In5AsSb4 in R3m by PET-OMAD-S (machine-learned potential) → volume per atom 33.3 Å3/atom
WAl2O6 in P4_2/mnm by r2SCAN+U → volume per atom 9.6 Å3/atom
Pt5CrP in P4/mmm, antiferromagnetic order between adjacent (100) planes by GGA-PBEsol → volume per atom 14.8 Å3/atom
Rh3Se4 in C2/m by r²SCAN → volume per atom 18.6 Å3/atom
PdGe2 in Pnnm by r²SCAN → volume per atom 17.6 Å3/atom
HgPd in P6_3/mmc by r²SCAN → volume per atom 18.3 Å3/atom [expt.: HgPd (P4/mmm): volume 16.95 Å³/atom (diffraction)]
In4Sn in C2/m by r²SCAN → volume per atom 26.7 Å3/atom
TlCsI4 in P2_1/c by r2SCAN+rVV10 → volume per atom 45.9 Å3/atom